ClCu3S3Te (R3m, rhombohedral) | PBEsol, harmonic | maximum lattice vibrational frequency at the PBEsol level 362 cm^-1 | largest imaginary phonon frequency from PBEsol (shown as negative, 0 if none) 0 cm^-1 | lowest zone-centre optic phonon frequency in PBEsol (negative values denote imaginary modes) 57 cm^-1 | Cu-projected mean phonon frequency from PBEsol 110 cm^-1 | PBEsol rms displacement of Cu along one axis at 298 K 0.170 Å
SnS, doped with 10^19.62 cm⁻³ Na, grown at 600 °C with anion share 1 | HSE (33% exact exchange) defect energies in mass action | log10 hole carrier concentration (cm-3) 19.71 | log10(compensating charge concentration [cm^-3]) 15.6 | solute supersaturation Δμ -0.141 eV
copper monosulfide (F-43m, cubic) | r²SCAN+rVV10 | volume 17.0 Å³ per atom; vs observed: CuS (P63/mmc): volume 17.01 Å³/atom (diffraction)
CCr2Mo2N3 (P-6m2, hexagonal), P-6m2 ordering, 20% unlike pairs | MACE-MPA-0 (machine-learned potential) | Voigt–Reuss–Hill shear modulus 171.3 GPa | aggregate Young's modulus Y (VRH) 448.1 GPa | largest normal-mode wavenumber at the simulation cell's Brillouin-zone center 649.0 cm^-1 | configurational energy (P3m1 ordering taken as zero) -1.311 meV per atom
CoLiS2 (I-42d, tetragonal) | r2SCAN | density ρ 2.89 g/cc | signed distance to the hull of all other phases (positive above) 164 meV per atom | E_coh 3.78 eV atom⁻¹ | DOS at the Fermi level 0.70 per eV per atom
AlAsBN (R3m, rhombohedral), uniaxial [0001] strain of -1% | PBEsol | cell length a 3.249 Å | c-axis length 16.08 Å | density ρ 4.293 g/cc | mean NN distance 1.786 Å | shortest Al–neighbor distance in the first coordination shell 1.949 Å | longest Al–neighbour distance in the first coordination sphere 1.949 Å
Ge6MnNi6 (P6/mmm, hexagonal) | r2SCAN | density ρ 8.28 g/cc | E_coh 4.40 eV atom⁻¹ | DOS at the Fermi level 0.286 per eV per atom
CuRuTi2 (P4/mmm, tetragonal) | PBEsol (remark: without LO-TO splitting) | ω_max(Γ) 318 cm^-1
CaCs2F4 (I4/mmm, tetragonal) | r²SCAN+rVV10 | volume 20.9 Å³ per atom
ordered Cs0.5Rb0.5Br (P4/mmm, tetragonal), 1/1 superlattice | PBEsol | calculated bandgap energy 4.28 eV
Hf3MoAl2N2 (P3m1) | MACE-MPA-0 (machine-learned potential) | formation energy from the elements -0.86 eV atom⁻¹
Nb5Sn2V (P-4m2, tetragonal) | PBE | modulus of rigidity (G) 25 GPa | elastic modulus (E) 72 GPa